First-principles data

r2SCAN run on InₓSc₁₋ₓTaO₄ (x = 0.35) (P2/c, monoclinic), random-alloy phase finished: average volume per atom = 12 Å³ per atom
r2SCAN run on alpha-BiB3O6 (C2) finished: average volume per atom = 11 Å³ per atom; vs lab value: volume 11.13 Å³/atom (diffraction)
GFN1-xTB (tight binding) run on W₂NbS₆ (Cm, monoclinic) finished: average volume per atom = 17 Å³ per atom
r2SCAN run on Sc2Pd4Zn3 (C2/m) finished: average volume per atom = 15 Å³ per atom
vdW-DF-cx run on RhMn₂Se₄ (C2/m, monoclinic), ↑↑ spin arrangement finished: average volume per atom = 18 Å³ per atom
LAK run on InCsS₂ (R3̄m, rhombohedral) finished: average volume per atom = 28 Å³ per atom
HSE06 run on ScRb₂SbSe₄ (P2/m, monoclinic) finished: average volume per atom = 29 Å³ per atom
vdW-DF3-opt1 run on Ti₂WTa₃C₆ (P3̄m1, trigonal), uniaxially strained by +0.5% along [112̄0] finished: average volume per atom = 11 Å³ per atom
SevenNet-l3i5 (machine-learned potential) run on ZnRbI₃ (Cmc2₁, orthorhombic) finished: average volume per atom = 49 Å³ per atom
AM05 run on Ag₃Al₃Ti₂ (Pm, monoclinic) (remark: doubtful: the cells may differ in a second way, such as a distortion that only some of them made, so their differences needn't come from the stated change) finished: average volume per atom = 16 Å³ per atom
HSE12s run on ordered Ge₀.₅Si₃.₅C (Imm2, orthorhombic) finished: average volume per atom = 16 Å³ per atom
r2SCAN+rVV10 run on TlRbCl₄ (I4₁/a, tetragonal) finished: average volume per atom = 32 Å³ per atom
r2SCAN+U run on V₂In₂O₇ (Fd3̄m, cubic) finished: average volume per atom = 11 Å³ per atom
r2SCAN run on HgIrP₂O₈ (C2/m, monoclinic) finished: average volume per atom = 13 Å³ per atom
r2SCAN run on Pt5Au3 (Pmmm) finished: average volume per atom = 16 Å³ per atom
PBEsol run on Al3BNP3 (Cm) finished: average volume per atom = 15 Å³ per atom
MS1 run on Ti2Tl (I4/mmm) finished: average volume per atom = 19 Å³ per atom
r2SCAN run on ordered Na₂AuAs₀.₅P₀.₅ (Amm2, orthorhombic) finished: average volume per atom = 22 Å³ per atom
r2SCAN run on InY₂CaO (P4/mmm, tetragonal) finished: average volume per atom = 22 Å³ per atom
r2SCAN run on Sn₂CuNiLa (P4/nmm, tetragonal) finished: average volume per atom = 21 Å³ per atom
r2SCAN+rVV10 run on RbCl₄F (C2/c, monoclinic) finished: average volume per atom = 26 Å³ per atom
r2SCAN run on SnMnZnO₄ (P4₁22, tetragonal) finished: average volume per atom = 12 Å³ per atom
r2SCAN+rVV10 run on MgCdZnAs2 (P21/m) finished: average volume per atom = 20 Å³ per atom
r2SCAN run on MnBaCs₂Br₆ (P3̄m1, trigonal) finished: average volume per atom = 42 Å³ per atom